Q: What does r2SCAN give for SrCuSeF (space group P4/nmm) (-2% [110] uniaxial strain) (remark: without LO-TO splitting)?
A: The ω_max(Γ) is 318 cm⁻¹.

Q: What does PBEsol give for Sr2ZnCd3Al2Si2 (space group C2) (remark: without LO-TO splitting)?
A: The ω_max(Γ) is 385 cm⁻¹.

Q: What does r2SCAN+D3(BJ) give for GaPS2Se2 (space group C2) (on the lattice of InPS2Se2) (remark: without LO-TO splitting)?
A: The ω_max(Γ) is 520 cm⁻¹.

Task: estimate the SevenNet-l3i5 (machine-learned potential) result for NaBiTi2O6 (bismuth sodium titanate) (space group Pmm2) (remark: without LO-TO splitting).
Answer: ω_max(Γ) 769 cm⁻¹

Q: What does SevenNet-0 (machine-learned potential) give for ZrCoGe2 (space group P4/nmm) (remark: without LO-TO splitting)?
A: The ω_max(Γ) is 234 cm⁻¹.

Q: What does PBEsol give for BaWSe4 (space group I41/amd) ((001) plane strained biaxially by +2%, remaining dimensions unchanged) (remark: without LO-TO splitting)?
A: The ω_max(Γ) is 314 cm⁻¹.

Q: What does PBEsol give for Cu2SiS3 (space group Cmc21) (-1% [100] uniaxial strain) (remark: without LO-TO splitting)?
A: The ω_max(Γ) is 546 cm⁻¹.

Task: estimate the optPBE-vdW result for BaGaAlSe4 (space group P4/nbm) (remark: without LO-TO splitting).
Answer: ω_max(Γ) 375 cm⁻¹

Task: estimate the r2SCAN+D3(BJ) result for MgGeO3 (space group P21/m) (+3.6% biaxial strain in the (001) plane) (remark: without LO-TO splitting).
Answer: ω_max(Γ) 829 cm⁻¹
Experiment gives unstrained MgGeO3 (R-3) a highest zone-centre phonon of 719 cm⁻¹ (powder, 293 K, Raman spectroscopy).

Q: What does r2SCAN give for BeZnCd4S6 (space group Cm) (remark: without LO-TO splitting)?
A: The ω_max(Γ) is 485 cm⁻¹.

Task: estimate the r2SCAN result for CsIO3 (cesium iodate) (space group R3m) (remark: without LO-TO splitting).
Answer: ω_max(Γ) 768 cm⁻¹

Q: What does r2SCAN give for Ca5ZnO6 (space group C2/m) (remark: without LO-TO splitting)?
A: The ω_max(Γ) is 499 cm⁻¹.

Task: estimate the HSE06 result for kesterite Ag2ZnGeS4 (space group I-4) (cell parameters taken from Ag2ZnSiS4) (remark: without LO-TO splitting).
Answer: ω_max(Γ) 397 cm⁻¹

Task: estimate the LDA result for CS2 (space group P42/mnm) (at 1 GPa) (remark: without LO-TO splitting).
Answer: ω_max(Γ) 1525 cm⁻¹
Measurements on CS2 (Cmce) at ambient pressure find a highest zone-centre phonon of 1530 cm⁻¹ (ATR infrared).

Task: estimate the r2SCAN result for Sc2(SeO3)2(SeO4) (space group P21/c) (remark: without LO-TO splitting).
Answer: ω_max(Γ) 961 cm⁻¹

Q: What does r2SCAN give for LiBr·H2O (space group Cmcm) (remark: without LO-TO splitting)?
A: The ω_max(Γ) is 3538 cm⁻¹.